## LaBiO3 (Pnma), at 300 K
r²SCAN results
lattice thermal conductivity κL in the a direction: 3.2 W/m-K
b-axis lattice thermal conductivity: 3.6 W/m-K
c-axis lattice thermal conductivity: 3.5 W/m-K

## cubic Ag1 Br1 I3 Na3 (Pm-3m, no. 221)
vdW-DF-cx results
remark: without LO-TO splitting
top zone-centre optical mode: 180 cm^-1

## geikielite (MgTiO3), V_O defect
r2SCAN with HSE06 band edges results
remark: further charges may be stable
zero-phonon line energy E_ZPL for capture of a hole by the defect with charge +1: 3.61 eV
reorganisation energy λ for hole capture by a centre of charge +1: 1.14 eV
average phonon energy for hole capture in charge state +1: 61 meV
lower limit on the Huang–Rhys factor for hole capture by a center of charge +1: 18.6
classical activation barrier to radiationless hole capture at a centre of charge +1: 1.34 eV
Eem (radiative h⁺ capture, initial charge +1): 2.47 eV

## cubic BaSnO3 (Pm-3m, no. 221)
r2SCAN+rVV10 results
mass per unit volume: 7.23 g/cm3
cohesive energy per atom: 5.41 eV/atom
lab value: density = 7.24 g/cm³ (cubic, 298 K)

## tetragonal Bi1 Ga1 Hf2 Ni2 (I-42d, no. 122)
r²SCAN results
formation energy from the elements: -0.54 eV/atom

## hexagonal Fe2 Mg1 (P63/mmc, no. 194), neutral V_Fe defect (site 2 of 2), simulation box of 36 atoms
SCAN+rVV10 results
N(E) within ~0.4 eV of EF: 0.785 states/eV per atom
spin polarization P close to the Fermi level: -52.23 %
net spin magnetization integrated over the cell: 58.79 μ_B
largest atomic spin magnetic moment: 2.825 μ_B

## tetragonal Ag2 Si1 Te4 Zn1 (I-4, no. 82)
r2SCAN and r2SCAN+rVV10 results
max. polar LO freq.: 347 cm^-1

## Ga2AlP3 (Cm), +2% biaxial strain in the (010) plane, other dimensions held
r²SCAN results
computed band gap: 1.66 eV

## hexagonal Ag1 S7 Si1 Sm3 (P63, no. 173), temp. 600 K
r²SCAN results
lattice thermal conductivity κL of an individual 100 nm crystallite along the a axis: 0.74 W/m-K
intragrain lattice thermal conductivity along b for a grain size of 100 nm: 0.74 W/m-K
lattice thermal conductivity along the c axis within a single 100 nm grain: 1.5 W/m-K

## Fe (Fm-3m), at 2.5 GPa
LDA results
remark: doubtful
N(E) within ~0.2 eV of EF: 1.551 states/eV per atom
mean magnitude of the group velocity on the Fermi surface: 3.919 10⁵ m/s
isotropic shear modulus μ (Hill approximation): 202.8 GPa
E_Hill: 511.2 GPa
elastic stiffness constant C11: 519.5 GPa
elastic stiffness constant C12: 273.3 GPa
lab value: Fe (Im-3m) at ambient pressure: shear modulus = 80 GPa (99.9+% purity), Young's modulus = 212 GPa (polycrystal, 293 K, flexural resonance)

## NiO (P63/mmc)
HSE06 results
formation energy from the elements: -1.45 eV/atom
lab value: NiO (rock salt, Fm-3m): formation enthalpy = -240 kJ/mol

## tetragonal Ag1 Al4 La2 Zn3 (P-4m2, no. 115)
r²SCAN results
volume-specific absorption cross-section σ_abs/V of a small sphere in H₂O (400–700 nm): 14 μm²/μm³
volume-specific absorption cross-section σ_abs/V of a small sphere in H₂O (700–1350 nm): 5.5 μm²/μm³

## orthorhombic As2 Cr1 (Cmc21, no. 36)
PET-OMat-S (machine-learned potential) results
mean atomic volume: 15.4 Å3/atom

## rhombohedral MoS2(0001) with a hexagonal Pr(0001) overlayer
r2SCAN+rVV10 with HSE06 band edges results
remark: this method failed a lab check: a barrier's change between two metals on one substrate; 4f levels left out
barrier height ΦBn: 0.51 eV
barrier height ΦBp: 0.90 eV

## cubic Al1 Hf1 Pt1 (F-43m, no. 216)
r²SCAN results
largest atomic magnetic moment: 0.26 μ_B
magnetization: 0.20 T
abs((N_↑ − N_↓)/(N_↑ + N_↓)) at EF: 94 %

## triclinic Ge1 Pb2 Sn1 Te4 (P1, no. 1), (102) facet
r²SCAN results
surface energy: 0.22 J m⁻²

## cubic B6 Co21 Ge2 (Fm-3m, no. 225)
r²SCAN results
volume dependence of the magnetic moment, ∂ln m/∂ln V: 1.33
inverse volume compressibility: 237 GPa

## monoclinic Co5 Na1 S8 (C2/m, no. 12)
r²SCAN results
hole effective mass at 13° from [10−1]: 0.54 mₑ
b-axis hole effective mass: 2.2 mₑ
hole effective mass at 29° from [101]: 5.9 mₑ

## tetragonal Cr2 N1 O5 Sr2 (P4/mmm, no. 123)
r2SCAN+U results
maximum local spin magnetic moment μ_spin within a sphere: 1.54 μ_B

## orthorhombic Ag1 V3 (Cmmm, no. 65)
r²SCAN results
unscreened intraband plasma energy: 3.96 eV
lowest principal unscreened plasma frequency: 3.23 eV
lowest plasmon frequency: 11.27 eV
plasmonic FOM (−Re ε/Im ε) at 633 nm: 0.18
fraction of incident sunlight absorbed by an opaque specimen: 37 %
T_vis of a 10 nm film: 20 %

## K2PtCl6 (I4/m)
HSE06 results
computed Eg (direct): 3.08 eV
computed electronic band gap Eg with SOC included: 2.98 eV
computed minimum direct band gap with spin-orbit coupling: 2.98 eV

## SrAl2As2 (R-3m), at 600 K
r2SCAN+rVV10 results
cubic force at classical thermal amplitudes (% of harmonic): 26
percent of heat-carrying phonon scattering due to four-phonon processes: 14
percentage contribution of tunneling to thermal conductivity: 2

## orthorhombic Sc2 Se4 Y1 (Cmcm, no. 63)
r²SCAN results
Y-4d N(EF) per eV per Y atom: 0.37
Sc-3d N(EF) per eV per Sc atom: 1.25
Se-4p N(EF) per eV per Se atom: 0.056

## tetragonal Cu1 Pd1 Pt4 (P4/mmm, no. 123)
r²SCAN results
volume-specific absorption cross-section σ_abs/V of a small sphere in H₂O (400–700 nm): 13 μm²/μm³
volume-specific absorption cross-section σ_abs/V of a small sphere in H₂O (700–1350 nm): 2.3 μm²/μm³

## monoclinic Ca4 O5 Sr1 (C2/m, no. 12), F_O defect, crystallographic site 4i, (x, y, z) = (0.4, 0, 0.11)
r2SCAN with HSE06 band edges results
remark: further charges may be stable
E(0/+1) - E_VBM: 5.13 eV
donor ionization energy (0/+1): 0.03 eV

## monoclinic O3 Rb3 S1 V1 (P21/m, no. 11)
r²SCAN results
C44: 16.5 GPa
C55: 14.9 GPa
C66: 12.8 GPa
C15: 3.3 GPa
C25: 0.9 GPa
C35: -1.0 GPa

## orthorhombic Ag2 Au1 Pt1 (Pmm2, no. 25), neutral V_Ag defect (next to 6 Ag, 4 Au and 2 Pt), simulation box of 32 atoms
r²SCAN results
N(E) within ~0.4 eV of EF: 0.359 states/eV per atom

## tetragonal Ag1 Ca1 Cu1 (P4/nmm, no. 129), in the CaMgCu lattice
r²SCAN results
ρ(300 K): 10.9 μΩ cm

## tetragonal Cu1 F5 Fr2 (P4/mmm, no. 123)
HSE06 results
remark: without LO-TO splitting
top zone-centre optical mode: 495 cm^-1

## InAlP (56.25% In)/GaAsP (43.75% P) (substrate: GaAs(110))
HSE06 + spin-orbit coupling results
valence band discontinuity ΔEv (positive if higher in In0.5625Al0.4375P): -0.525 eV
computed bandgap of In0.5625Al0.4375P: 2.103 eV
computed bandgap of GaAs0.5625P0.4375: 1.591 eV

## wurtzite BeTe, Fe_Be defect, under the most favorable growth conditions for the defect
r2SCAN with HSE06 band edges results
formation energy in the +1 charge state with the Fermi level at the valence band maximum: 0.53 eV
formation energy in the 0 charge state with the Fermi level at the valence band maximum: 0.71 eV
formation energy in the -1 charge state with the Fermi level at the valence band maximum: 2.32 eV
formation energy in the -2 charge state with the Fermi level at the valence band maximum: 5.97 eV

## AlAsSb (25% Sb)/AlAsSb (62.5% Sb) (substrate: InP(001))
HSE06 + spin-orbit coupling results
valence band discontinuity ΔEv (positive if higher in AlAs0.75Sb0.25): -0.303 eV
computed bandgap of AlAs0.75Sb0.25: 1.500 eV
computed bandgap of AlAs0.375Sb0.625: 1.414 eV